When Rb$_2$NaCrF$_6$ [Fm$\bar{3}$m] is calculated with r²SCAN+U, the V/N is 15 A^3/atom. When Rb2NaCrF6 (Fm-3m) is measured, the volume is 14.91 Å³/atom (diffraction).

When Hf$_3$TaAl$_2$C$_2$ [P$\bar{3}$m1] (P$\bar{3}$m1 chemical order, 17% hetero-pairs) is calculated with r2SCAN, the V/N is 16 A^3/atom.

We ran r2SCAN on La$_2$Al$_2$Ge [Cmcm] and found that its V/N is 26 A^3/atom.

We ran r²SCAN+rVV10 on Rb$_2$TiSb$_2$Se$_6$ [C2/m] and found that its V/N is 30 A^3/atom.

We ran HSE06 on LaAcAl2O6 [Fm-3m] and found that its V/N is 11 A^3/atom.

We ran mBEEF on Cu$_2$In$_4$BiSbTe$_4$ [C222] and found that its V/N is 32 A^3/atom.

When Li$_4$Mn$_3$Ti$_5$O$_{16}$ [P1] is calculated with r²SCAN+U, the V/N is 11 A^3/atom.

We ran r²SCAN+SOC on ordered Ta$_{0.25}$Nb$_{0.75}$B [Cm] and found that its V/N is 11 A^3/atom.

When Ag2Cu2InSn [I4mm] is calculated with r2SCAN, the V/N is 18 A^3/atom.

We ran HSE06 on Mg3Cd2BeSe6 [P3m1] and found that its V/N is 26 A^3/atom.

When Li$_5$RuO$_5$ [C2/m] is calculated with r2SCAN, the V/N is 9 A^3/atom.

When MgSe$_2$ [Pnnm] is calculated with WC, the V/N is 23 A^3/atom.

When BaTbIO$_6$ [P312] is calculated with r2SCAN, the V/N is 17 A^3/atom.

When Te2I2Br2 [P1] is calculated with r²SCAN+rVV10, the V/N is 37 A^3/atom.

We ran PBEsol on rhombohedral Ca3SiO5 [R3m] (-1.2% biaxial strain in the (10-10) plane) and found that its V/N is 13 A^3/atom. In the lab, unstrained Ca3SiO5 (R3m) shows a volume of 13.10 Å³/atom (diffraction).

When ZnAlSbTe [R3m] is calculated with r2SCAN, the V/N is 29 A^3/atom.

We ran r2SCAN on Ge$_2$MoO$_6$ [Pbcn] and found that its V/N is 10 A^3/atom.

When Hf$_2$Fe$_2$CoIrAl$_2$ [P$\bar{4}$m2] is calculated with r2SCAN, the V/N is 14 A^3/atom.

When Zr4C3N [Pm-3m] is calculated with r2SCAN, the V/N is 13 A^3/atom.

We ran r2SCAN on LiGaS2 [I-42d] and found that its V/N is 20 A^3/atom. Experimentally, LiGaS2 (Pna21) has a volume of 19.90 Å³/atom (diffraction).

When ScPt$_2$Pb [Fm$\bar{3}$m] is calculated with r2SCAN, the V/N is 19 A^3/atom.

When Na$_4$U$_3$OsN$_8$ [R$\bar{3}$m] is calculated with r2SCAN, the V/N is 14 A^3/atom.

When Ca$_3$GaN$_3$ [P2$_1$/c] is calculated with r2SCAN, the V/N is 15 A^3/atom.

When BaPd$_2$Zn$_2$ [I4/mmm] is calculated with r2SCAN, the V/N is 21 A^3/atom.